Simulation summary

r²SCAN+rVV10 gives BaUTe4 in C2/m (at 600 K) (remark: metallic, and in good metals electrons carry most of the heat; the lattice part leaves out scattering by electrons, so may be too high) a lattice thermal conductivity within one 100 nm grain (a) of 0.41 W/(m K), a lattice thermal conductivity within one 100 nm grain (b) of 0.80 W/(m K) and a lattice thermal conductivity within one 100 nm grain (c) of 0.44 W/(m K).
DFT (r2SCAN) gives a sheet of TiSnTeS3 a mean distance to the nearest neighbour of 2.509 Å, a height between the outermost atoms of 3.268 Å, a lattice constant a of 3.575 Å, a lattice constant b of 6.511 Å and a mean distance from the Ti site to its 4 nearest neighbours of 2.411 Å.
r²SCAN+rVV10 predicts that TiCl₄ (titanium chloride) in P2₁/c, no. 14 has an electron density of states mass of 18 m_e, an effective density of conduction states at 300 K of 1.9e+21 per cm³, a distance to the next conduction band of 0.00 eV, a hole mass of 8.0 m_e, a hole density of states mass of 10 m_e and an effective density of valence states at 300 K of 7.9e+20 per cm³.
DFT (r2SCAN) gives Mg2ZnSe2S in Cmc21 a bulk over shear modulus of 2.69, a longitudinal sound speed of 4.94 km/s, a transverse sound speed of 2.46 km/s, a mean sound speed of 2.76 km/s, a Debye temperature of 286 K and a minimum lattice thermal conductivity of 0.66 W/(m K).
DFT (r2SCAN) gives vacancy-assisted diffusion of substitutional hafnium on aluminum sites in θ-Al₂O₃ (-2 charge state) a migration barrier (along [0 1 0]) of 2.57 eV, a top of the highest hop in which the guest moves of 1.91 eV, a upper bound on the migration barrier (within the (1 0 0) plane) of 2.95 eV and a upper bound on the migration barrier (in all three dimensions) of 3.49 eV.
DFT (LDA) predicts that intermetallic BaMgAg in P4/nmm, no. 129 has a density of states within about 0.2 eV of the Fermi level of 0.809 states/eV per atom.
revPBE predicts that rhombohedral Bi₂Te₃ (remark: it relaxed far from the starting structure) has a theoretical band gap of 0.9 eV. In experiments on it, the band gap is 0.15 eV (rhombohedral tetradymite, spectroscopy).
DFT (r2SCAN) gives melt-quenched amorphous Ni₇Si₃ (remark: a learned potential made the glass) a density of 7.545 g/cm³, a mean coordination of 11.927, a mean bond length of 2.468 Å and a formation energy of -0.382 eV/atom.
r²SCAN with HSE06 band edges predicts that the point defect S_B in SrB₂S₄ in P2₁/c, no. 14 (4e Wyckoff site, (x, y, z) = (0.27, 0.73, 0.82)) (remark: further charges may be stable) has an emission width at 300 K (hole capture at charge -3) of 0.41 eV.
DFT (PBEsol) gives intermetallic RuSn in P6₃/mmc, no. 194 a volume of 19 Å³/atom.
DFT (r2SCAN) gives intermetallic Ta₅Mo₄Au in P4/mmm, no. 123 a mean Bader basin volume (Ta) of 15.4 Å³, a mean Bader basin volume (Mo) of 17.8 Å³ and a mean Bader basin volume (Au) of 21.3 Å³.
DFT (r2SCAN) predicts that Rh₅GeB₂ in Immm, no. 71 has a colour CIELAB (L*) of 82, a colour CIELAB (a*) of 1, a colour CIELAB (b*) of 4 and a colour CIELAB (C*) of 5.
DFT (PBEsol) predicts that LaPt₃P (lanthanum platinum phosphide) in P4mm, no. 99 has a lowest optical phonon at the zone centre (negative if imaginary) of 80.50 cm⁻¹, a resistivity from phonons at 300 K (in the basal plane) of 40.60 μΩ cm, a resistivity from phonons at 300 K (along c) of 31.34 μΩ cm, an electron-phonon coupling constant λ of 0.451 and an electrons' mean free path at 300 K of 5.022 nm.
DFT (r2SCAN) predicts that CuPt-ordered In₀.₅Ga₀.₅P in R3m, no. 160 has a shear modulus of 42.8 GPa, a Young's modulus of 108 GPa, a Poisson ratio of 0.26, a density of 4.45 g/cm³, a hydrostatic bulk modulus of 75.4 GPa and a universal anisotropy index of 0.51.
optB86b-vdW gives marcasite-type FeSe₂ a net moment of 0.0 μB/atom.
r²SCAN+rVV10 predicts that GaGeSe in R-3m has a theoretical layer band gap of 1.02 eV.
DFT (r2SCAN) predicts that intermetallic LuScNi₄ in F4̄3m, no. 216 has a mean Bader basin volume (Lu) of 13.9 Å³, a mean Bader basin volume (Sc) of 10.8 Å³ and a mean Bader basin volume (Ni) of 14.6 Å³.
r²SCAN shifted to the HSE06 gap predicts that intermetallic TiVRhIn in F4̄3m, no. 216 has a refractive index at long wavelengths of 4.61, an electronic permittivity of 21.2, a refractive index at 589 nm of 6.80, an onset of direct absorption at 1 per μm of 1.04 eV, a theoretical onset above band gap of 0.41 eV and an onset of direct absorption at 10 per μm of 1.93 eV.
DFT (r2SCAN) predicts that the (001) surface of Ba4GaO in P21/m (ending in BaO over Ba) has a work function of 2.0 eV.
DFT (r2SCAN) gives intermetallic HfZr₅Ga₃ in P6₃/mcm, no. 193 a reflectance (450 nm) of 51 %, a reflectance (550 nm) of 50 %, a reflectance (633 nm) of 49 % and a reflectance (650 nm) of 50 %.
DFT (r2SCAN) gives CaRu2Zn2B in P4/mmm a mean interband ε2 from 800 to 2500 nm of 29.
DFT (r2SCAN) predicts that SrMgGa2Al2 in P-3m1 has a colour CIELAB (L*) of 82, a colour CIELAB (a*) of 0.00, a colour CIELAB (b*) of -3 and a colour CIELAB (C*) of 3.
DFT (PBEsol) predicts that BaCa₂Mg₆Sb₆ (barium calcium magnesium antimonide) in P3̄1m, no. 162 has a mean electron mass of 0.30 m_e.
DFT (r2SCAN) gives Mg₂ZnSeS₂ in Cmc2₁, no. 36 (remark: signs depend on the cell's orientation) a Pockels coefficient (r42) of 0.38 pm/V, a Pockels coefficient (r23) of 0.20 pm/V, a Pockels coefficient (r51) of 0.19 pm/V, a Pockels coefficient (r33) of -0.15 pm/V and a Pockels coefficient (r13) of 0.07 pm/V.
r²SCAN shifted to the HSE06 gap with spin–orbit coupling predicts that Pd₂PoO₄ in I4₁/a, no. 88 has a refractive index at 589 nm (across c) of 3.65 and a refractive index at 589 nm (along c) of 3.55.
mBJ predicts that ordered ZnS₀.₄Se₀.₆ in Imm2, no. 44 has a theoretical smallest direct gap of 3.054 eV. As measured, ZnS0.4Se0.6 (alloy, F-43m) has a band gap of 2.83 eV (film, optical transmittance).
DFT (r2SCAN) gives TaBe in Cmcm an interband ε2 (0.5 eV) of 58, an interband ε2 (0.75 eV) of 43, an interband ε2 (1 eV) of 34, an interband ε2 (1.25 eV) of 21, an interband ε2 (1.5 eV) of 12 and an interband ε2 (2 eV) of 8.6.
DFT (r2SCAN) predicts that intermetallic Nb₂Ni₂Pt in P4/mbm, no. 127 has a states at Fermi level with spin-orbit coupling of 0.69 per eV per atom and a cohesive energy with spin-orbit coupling of 5.80 eV/atom.
PBEsol+DMFT at 600 K with a fixed double counting predicts that Fe6Zn5 in C2/m (double counting: fixed, bands: pbesol, kelvin: 600) has a magnetic ions' share of the states at the poorer edge of the gap by DMFT, taken as 0 if there is no gap or a wide band sets it of 0.00 % and a mean lasting moment of the Fe atoms by DMFT of 1.69 μB.
DFT (r2SCAN) predicts that AuRhO₂ (gold rhodium oxide) in P6₃/mmc, no. 194 (at 600 kelvin) has a median free path (heat carriers) of 49 nm, a median speed (heat carriers) of 3.1 km/s and a median lifetime (heat carriers) of 13 ps.
r²SCAN+rVV10 predicts that RbZnPuSe₃ (rubidium zinc plutonium selenide) in Cmcm, no. 63 has a magnetisation of 0.33 T.
DFT (PBEsol) gives ordered Sn₀.₂₅Ge₀.₇₅ in Cm, no. 8 an energy of formation of 0.0 eV/atom.